Computed values

At the r2SCAN+D3 level, hematite (Fe2O3) shows a calculated energy gap of 1.51 eV. Experiment gives Fe2O3 (R-3c) an optical gap of 2.15 eV (roughly, at room temperature, from the reflectance spectrum, on a powder).
According to r²SCAN, monoclinic In5 K1 S7 (No. 11) has a calculated energy gap of 1.57 eV.
According to DD-r2SCANH, rhombohedral Ag2 F6 Pt1 (No. 148) ([1-100]–[0001] shear strain: +1.5%) has a calculated energy gap of 6.20 eV.
According to r²SCAN, Ta2MoCr (P4/mmm) has a calculated energy gap of 0.00 eV.
According to HSE06, monoclinic C1 N1 Nb2 Ti2 (No. 6) has a calculated energy gap of 0.00 eV.
According to HSE06, Sr2Sc2Sn2O (I4/mmm) has a calculated energy gap of 0.00 eV.
At the HSE06 level, monoclinic Co1 Ge2 Pd1 (No. 14) ((2,2) superlattice) shows a calculated energy gap of 0.00 eV.
At the HSE06 level, orthorhombic Cl1 F2 Nd1 (No. 63) (remark: 4f levels left out) shows a calculated energy gap of 6.61 eV.
According to DD-r2SCANH with spin-orbit coupling, Cd5Al2Te8 (I-4m2) has a calculated energy gap of 2.05 eV.
According to HSE06, CrFe3Sb4 (P-3m1) has a calculated energy gap of 0.00 eV.
According to r2SCAN+SOC, COTe (R3m) (-1% uniaxial strain along [11-20]) has a calculated energy gap of 3.19 eV.
According to M06-SX, tetragonal Ba1 Ir1 K2 O4 (No. 119) (ε_biax = -2% in the (001) plane) has a calculated energy gap of 2.87 eV.